Simulation summary

We ran DFT-r2SCAN on Ce2Cu5Zn2 [R-3m] and found that its nearest neighbours (Cu–Cu) is 2.50 Å, its nearest neighbours (Cu–Zn) is 2.56 Å, its nearest neighbours (Ce–Cu) is 3.01 Å and its nearest neighbours (Ce–Zn) is 3.06 Å.
We ran DFT-r2SCAN on scheelite-type LaAsO4 (at 300 kelvin) and found that its frequency below which heat is carried in 100 nm grains (50%) is 84 cm-1 and its frequency below which heat is carried in 100 nm grains (90%) is 228 cm-1.
When orthorhombic CuNCO [Cmcm, No. 63] is calculated with rev-vdW-DF2, the mean electron effective mass is 0.60 m_e.
We ran DFT-r2SCAN on cubic CaZr3N4 [Pm-3m, No. 221] and found that its least plasma energy over polarisations is 6.17 eV, its ratio of the second-greatest to the greatest of the three principal plasma energies is 1, its share of sunlight that a flat surface absorbs is 38 %, its transmittance of daylight through a film 10 nm thick is 88 %, its plasmonic quality −ε1/ε2 at 633 nm is 2.05 and its reflectance at 633 nm is 69 %.
We ran DFT-r2SCAN on Ti5Co2 [C2/c] (at 5 GPa) (remark: doubtful: the cell's symmetry or starting geometry may have kept it from a lower structure) and found that its longest distance from Ti to its first shell of neighbours is 3.004 Å and its change in volume is -4.335 %.
When MoCo4Al5 [P4/mmm] is calculated with optPBE-vdW, the calculated band gap is 0.00 eV.
We ran r2SCAN+U on orthorhombic AlV2O4 [P212121, No. 19] and found that its largest atomic moment is 1.96 μB and its magnetisation is 0.00 T.
We ran r2SCAN with spin–orbit coupling on electrons in Cu2ZnSiTe3S [Cm] (remark: The undoped crystal's own electrons and holes change the coefficient by 10 μV/K or more up to 10¹⁸ per cm³ at 600 K and up to 10¹⁹ at 900 K, and the second set's often at heavier doping and lower temperature too. Those values hang on the gap, and on giving electrons and holes the same relaxation time. r2SCAN usually makes a gap too narrow. HSE06 gives these bands a gap of 1.02 eV) and found that its Seebeck coefficient at 600 K (doping 1e+18 per cm³) is -412 μV/K, its Seebeck coefficient at 600 K (doping 1e+19 per cm³) is -247 μV/K and its Seebeck coefficient at 600 K (doping 1e+20 per cm³) is -111 μV/K.
When Ba10Ge7O3 [P-6m2] is calculated with DFT-r2SCAN, the field gradient Vzz (O) is -2.25 ×10²¹ V/m², the field gradient's asymmetry (O) is 0.79, the quadrupole coupling size (O) is 1.39 MHz and the highest NQR line (O) is 0.382 MHz.
When monoclinic C12H10Cl2N4Zn [C2/c, No. 15] is calculated with r2SCAN+rVV10, the hole mass (along a) is 2.6 m_e and the hole mass (along b) is 5.2 m_e.
We ran DFT-HSE06 on BaSrCaFeO6 [P4/nmm] (remark: doubtful: it includes the strain energy of another functional's geometry) and found that its energy relative to the F-43m order is -7.751 meV/atom.
When cubic Sr2NiNbO6 [Fm-3m, No. 225] (double counting: following, bands: pbesol, kelvin: 1200) is calculated with PBEsol+DMFT at 1200 K, the magnetic ions' share of the states at the poorer edge of the gap by DMFT, taken as 0 if there is no gap or a wide band sets it is 0.00 %.
When Mn2Ti3O8 [C2/m] is calculated with DFT-HSE06, the sizes of the largest moments within atomic spheres (Mn) is 4.23 μB.
We ran LC-ωPBE on rhombohedral Al2NP [R3m, No. 160] (at 4 GPa) (remark: doubtful) and found that its calculated smallest direct gap is 5.324 eV.
We ran r2SCAN+rVV10 on Y4OsBr4 [C2/c] (at 600 K) and found that its median free path (heat carriers) is 12 nm, its median speed (heat carriers) is 1.9 km/s and its median lifetime (heat carriers) is 5.8 ps.
We ran DFT-r2SCAN on tetragonal FeSn4 [I4/mmm, No. 139] and found that its plasma frequency is 5.78 eV, its rms Fermi velocity is 9.47 ×10⁵ m/s, its resistivity times mean free path is 15.0 ×10⁻¹⁶ Ω m², its lowest plasma frequency is 4.77 eV, its highest plasma frequency is 6.22 eV and its resistivity times mean free path along best axis is 12.7 ×10⁻¹⁶ Ω m².
We ran r2SCAN+rVV10 on monoclinic GeS2 [C2/c, No. 15] and found that its volume is 23.9 Å³/atom. As measured, GeS2 (I-42d) has a volume of 22.88 Å³/atom (diffraction).
When Fe5Sn2Si [Cmmm] is calculated with PET-OMat-S (machine-learned potential) (remark: not the ground state), the formation energy is 0.08 eV/atom.
When trigonal KGaPaBr6 [P-31c, No. 163] is calculated with r2SCAN+rVV10, the net magnetic moment is 0.11 μB/atom.
We ran DFT-r2SCAN on orthorhombic HoCoGa [Pnma, No. 62] and found that its electrons per atom (filled shells, Ga 4p) is 2.5 and its band centre from the Fermi level (filled shells, Ga 4p) is -2.43 eV.
We ran DFT-HSE06 on rhombohedral CaSnF6 [R-3, No. 148] and found that its calculated least direct gap is 8.15 eV.
We ran DFT-r2SCAN on orthorhombic FeCoIr4 [Cmc21, No. 36] and found that its states at the Fermi level per eV per atom of its element (Fe 3d) is 0.57, its states at the Fermi level per eV per atom of its element (Co 3d) is 1.00 and its states at the Fermi level per eV per atom of its element (Ir 5d) is 0.80.
When tetragonal SrCuAs [P4/nmm, No. 129] is calculated with SevenNet-0 (machine-learned potential), the formation energy is -0.72 eV/atom.
We ran r2SCAN+SOC on orthorhombic LaCuSi3 [Fmm2, No. 42] and found that its volume is 17.8 Å³/atom.